Na2MgBr4 in Pbam, (101) surface by r²SCAN+rVV10 -> surface energy γ 0.31 J/m2
WCu3Se4 in P-43m, #215 by r²SCAN -> absorption cross section per particle volume (C_abs/V) for a small sphere immersed in water, 400 to 700 nm 8.2 μm²/μm³, absorption cross section per particle volume (C_abs/V) for a small sphere immersed in water, 700 to 1350 nm 0.55 μm²/μm³
indium monotelluride-II by r²SCAN+rVV10 -> highest phonon frequency ω_max 121 cm⁻¹, mean phonon frequency 82 cm⁻¹, T_D derived from the average phonon frequency 157 K, largest frequency gap in the phonon band structure 0 cm⁻¹, phonon zero-point energy E_ZP 15.2 meV/atom, specific heat capacity at constant volume c_V (T = 298 K) 0.203 kJ/(kg K) [experiment: InTe (I4/mcm): Debye temperature 169 K (single crystal, calorimetric, T^3 term of the specific heat)]
LaGa2Al2 in I4/mmm by GGA-PBEsol -> density of states N(E) averaged over approximately E_F ± 0.2 eV 0.417 states/eV per atom, free-carrier plasma energy averaged over all directions 5.209 eV, ω_p (basal plane) 4.804 eV, c-axis Drude plasma frequency 5.935 eV, ⟨ρλ⟩ (orientational average) 12.90 10⁻¹⁶ Ω m², basal-plane resistivity scaling figure of merit (ρ_0λ) 14.90 10⁻¹⁶ Ω m²
Zr6N in P-31m by r²SCAN -> V/N 20.7 Å3/atom
SnSr4Se2S3 in R-3m, #166 by r²SCAN -> net magnetization 0.00 μ_B/atom
ZrTl4Te4 in C2/m, #12, (110) slab, 4.0 Å film by HISS+SOC -> surface electron affinity (EA) 3.34 eV
Au3AgPt in C2/c, #15 by r²SCAN -> mean Bader charge on platinum atoms -0.17 e, mean Bader charge on silver atoms 0.32 e, mean Bader charge on gold atoms -0.05 e